Calculated properties

Ni3TeO6 (space group R3); r2SCAN+U; theoretical electronic band gap: 2.37 eV; vs measured: optical gap 2.6 eV (roughly, the onset of strong interband transitions, at 4.2 and 300 K, from optical transmittance, on a single crystal)
RbScC2S4O2 (space group P-1); HSE12s; theoretical electronic band gap: 2.49 eV
Tl5PS4Br2 (space group Amm2); r2SCAN+rVV10; theoretical electronic band gap: 1.55 eV
RbAu2PS4 (space group I222); HSE; theoretical electronic band gap: 2.35 eV
CaSnTe2 (space group P4/nmm); HSE; theoretical electronic band gap: 0.89 eV
Ba3ZrSn2O9 (space group P4/mmm), at 3 GPa; HSE; theoretical electronic band gap: 3.26 eV
Ti3ReCo2 (space group P4/mmm); r2SCAN+rVV10; theoretical electronic band gap: 0.00 eV
MgCdAs4 (space group F222); optB88-vdW; theoretical electronic band gap: 1.00 eV
KCu2TaSe4 (space group Ama2); HSE; theoretical electronic band gap: 2.55 eV
ZrMn2Pd9 (space group P4/mmm); AM05; theoretical electronic band gap: 0.00 eV
K2NiF4-type Ba2SnO4; HSE; theoretical electronic band gap: 4.38 eV
Ba2ZnWS6 (space group Fm-3m); GGA-PBEsol; theoretical electronic band gap: 0.00 eV
Zn2LaPtGa (space group I4mm); HSE; theoretical electronic band gap: 0.00 eV
SrSc2Se4 (space group Pnma); HSE; theoretical electronic band gap: 1.80 eV
PdAu8(110) slab (space group I4/mmm), 12.2 Å thick; HSE; theoretical electronic band gap: 0.00 eV
InS (space group P6_3/mmc); HSE; theoretical electronic band gap: 1.70 eV; vs measured: InS (β, orthorhombic, Pnnm): band gap 2.07 eV (indirect)
Li2BeSiO4 (space group Pc); HSE; theoretical electronic band gap: 8.04 eV
MgCu4As2 (space group P4_2/mnm); r²SCAN; theoretical electronic band gap: 0.00 eV
Nd4Si2O7S3 (space group I4_1/amd); HSE (remark: 4f levels left out); theoretical electronic band gap: 3.61 eV
BaNb3Te3 (space group P2_1/m); HSE; theoretical electronic band gap: 0.00 eV
rhombohedral MoS2, -2.4% (0001) biaxial strain, out-of-plane dimension fixed; B1WC; theoretical electronic band gap: 1.66 eV
Rb4CuAgAs2 (space group C2/m); HSE; theoretical electronic band gap: 1.80 eV
C4H8N2O4 (space group C2/m), at 4 gigapascals; MN12-SX; theoretical electronic band gap: 4.56 eV
La4Ni2Zn2BC (space group I4/mmm); AM05; theoretical electronic band gap: 0.00 eV
(Sr0.375Ca0.625)2SiO4 (space group P2_1/c), statistically disordered mixed crystal; HSE; theoretical electronic band gap: 6.38 eV
Mn2Pd7Cu2 (space group Imm2); r²SCAN; theoretical electronic band gap: 0.00 eV
CoPd5Cu2 (space group I4/mmm); r²SCAN; theoretical electronic band gap: 0.00 eV
Cd2GaBiO6 (space group R3); WC; theoretical electronic band gap: 0.00 eV
ScTiNi2 (space group P4/mmm); LDA; theoretical electronic band gap: 0.00 eV
AgSbH6 (space group P4/mmm), P4/mmm order with 67% unlike pairs; MS2; theoretical electronic band gap: 0.00 eV
VTi2Pt2S10 (space group P-3m1); PBEsol+SOC; theoretical electronic band gap: 0.00 eV
Ga2O3 (space group Cc); r²SCAN; theoretical electronic band gap: 2.84 eV; vs measured: Ga2O3 (β): band gap 4.6 eV (bulk sample, REELS)